Sn2Rh4YCa [P-6m2], (11-20) facet, t_film = 11.1 Å | HSE06 | calculated energy gap: 0.0 eV
cubic CaZrO3 [Pm-3m] | r²SCANh | calculated energy gap: 4.8 eV
Ni2Mg3Ge3 [Cmcm] | r2SCAN | calculated energy gap: 0.0 eV
BaSiN2 [Cmce] | r2SCAN | calculated energy gap: 3.4 eV [measured: optical gap = 4.1 eV (roughly, at an unstated temperature)]
Au2Zr3 [P4/mmm] | r2SCAN | calculated energy gap: 0.0 eV
Cd5S5H2BrCl [Pmn21] | HSE06+D3 | calculated energy gap: 2.3 eV
TeSe4 [Cc] | GW (G0W0 from r²SCAN) | calculated energy gap: 1.3 eV [measured: Te0.2Se0.8 (alloy, P3121): band gap = 1.53 eV (film, transmittance and reflectance)]
InAgSiSe4 [I-4] | PBE0 | calculated energy gap: 2.9 eV